composition, source, cell volume [Å³]
"Al2O3 (sapphire, R-3c, hexagonal axes, 30 atoms per cell)", experimental, 254.9
"Zr4Os2C (eta (filled Ti2Ni type), Fd-3m, 112 atoms per cell)", experimental, 1911
"C14H8N2OS (P-1, Z = 2, 298 K, diffraction)", experimental, 588.2
"NaMoF6 (Fm-3m, Z = 4, diffraction)", experimental, 550.2
"KC (I41/acd, Z = 16, diffraction)", experimental, 831.9
"BaSn2 (P-3m1, Z = 1, 293 K, diffraction)", experimental, 103.9
"LiZnAsH2O5 (Pna21, Z = 4, 293 K, diffraction)", experimental, 465.4
"CeGeAu (P63mc, 6 atoms per cell, diffraction)", experimental, 136.7